First-principles data

## Sb2TeSe2 in R3m
r²SCAN+rVV10 results
ρ_calc: 6.05 g/cm³
energy relative to competing phases: 9 meV/atom
crystal binding energy relative to isolated atoms: 2.93 eV atom⁻¹

## MnAlO(PO4) in P2_1/c, T/K = 300
r²SCAN+U results
median phonon mean free path for heat conduction: 40 nm
median phonon group velocity (heat-carrying modes): 3.1 km/s
median relaxation time τ of the heat carriers: 12 ps

## orthorhombic IrSi
DFT (r2SCAN) results
stiffness coefficient c11: 501 GPa
stiffness coefficient c12: 161 GPa
stiffness coefficient c13: 148 GPa
stiffness coefficient c22: 221 GPa
stiffness coefficient c23: 216 GPa
stiffness coefficient c33: 412 GPa

## La2Pd6Sb3 in P-62m
DFT (r2SCAN) results
bulk resistivity times mean free path along the axis where the product is largest: 36.0 ×10⁻¹⁶ Ω m²

## amorphous Zr0.57Si0.26Hf0.17O2
r²SCAN+rVV10 results
remark: a learned potential made the glass
density d: 5.38 g/cm³

## BaCaVO(PO4)2 in P2_1/c
r²SCAN+U results
atomic volume: 13.0 Å³ per atom
measured: volume 13.03 Å³/atom (diffraction)

## La2Cu4Zn3Al in P-4m2
DFT (r2SCAN) results
Drude plasma frequency: 3.75 eV
rms Fermi velocity ⟨v_F²⟩^(1/2): 4.01 ×10⁵ m/s
bulk resistivity × electron mean free path: 15.3 ×10⁻¹⁶ Ω m²
minimum plasma frequency: 3.00 eV
maximum plasma frequency: 4.07 eV
product of bulk resistivity and mean free path (ρ0λ) along the optimal axis: 12.7 ×10⁻¹⁶ Ω m²

## KN5 in Cmcm
hybrid DFT (HSE06) results
calculated band gap: 7.01 eV

## Y2PtAgAl4 in Amm2
DFT (r2SCAN) results
Fermi-level DOS including spin-orbit effects: 0.26 per eV per atom

## Sc3As2S in Immm
DFT-LDA results
density of electronic states g(E) within roughly 0.2 eV on either side of the Fermi level: 0.288 states/eV per atom

## Tb7MnBr12 in R-3
r²SCAN+rVV10 results
rms atomic displacement of terbium per Cartesian direction at 298 K: 0.113 Å
rms atomic displacement of manganese per Cartesian direction at 298 K: 0.102 Å
rms atomic displacement of bromine per Cartesian direction at 298 K: 0.145 Å

## Ni9InSb2 in P4/mmm
DFT (r2SCAN) results
bulk modulus K: 184 GPa

## Cs3Ba2NpO6 in C2/m
DFT (r2SCAN) results
magnetization M: 0.17 μ_B/atom

## WSe2 monolayer supported on HfN(100)
r²SCAN+rVV10 results
ideal work of separation (unrelaxed): 1.125 J m-2
interlayer distance: 2.953 Å
work function Φ of the contact: 2.284 eV
sheet-induced vacuum level shift: 1.761 eV

## pyrite-type SnO2 in Pa-3
DFT (r2SCAN) results
mean on-site force constant Φii of Sn: 371 N/m
mean on-site force constant Φii of O: 235 N/m

## P6_422 TaSi2(10-10) on Pbam Pb3O4(100)
r²SCAN+rVV10 results
closest atomic contact across the interface: 1.68 Å
interface dipole potential: -0.84 eV

## V2P3O10 in P2_1/m
r²SCAN+U results
hole effective mass along the b axis: 3.2 m₀
mh* (∥ a): 7.0 m₀

## Y3O4Cl in Cmcm
DFT (r2SCAN) results
ΔEf: -3.70 eV atom⁻¹

## Ga2TeSe in P-6m2
PBEsol+D3 results
calculated band gap: 0.18 eV
measured: GaTe0.5Se0.5 (alloy, monoclinic, C2/m): band gap 1.8 eV (nanostructure, photoluminescence)

## Tl2PbCu(NO2)6 in Fmmm
DFT (r2SCAN) results
mh* (∥ c): 0.58 m₀
hole effective mass along the b axis: 4.3 m₀
mh* (∥ a): 8.6 m₀

## Cs3CuTeS9 in Cmce
r²SCAN+rVV10 results
mean atoms-in-molecules (AIM) basin volume for Cs: 37.2 Å3
mean atoms-in-molecules (AIM) basin volume for Cu: 13.6 Å3
mean atoms-in-molecules (AIM) basin volume for Te: 26.3 Å3
mean atoms-in-molecules (AIM) basin volume for S: 28.6 Å3

## I-42d AgGaS2(110) on I-42d ZnSiAs2(110), fit 2
r²SCAN+rVV10 with dielectric-dependent hybrid r²SCAN band edges results
remark: this method missed its lab check
valence band offset of AgGaS2 with respect to ZnSiAs2: -1.02 eV
conduction band offset of AgGaS2 with respect to ZnSiAs2: -0.14 eV

## TiSb3S8 in R-3m, at 300 K
r²SCAN+rVV10 results
median velocity of phonons carrying heat along the worst-conducting direction: 1.6 km/s
median phonon scattering time for heat-carrying modes in the direction of poorest heat conduction: 62 ps

## Ag2Zn2In2TeSe5 in P1
DFT (PBEsol) results
min. optical phonon freq. at Γ (imag. as negative): 33.01 cm^-1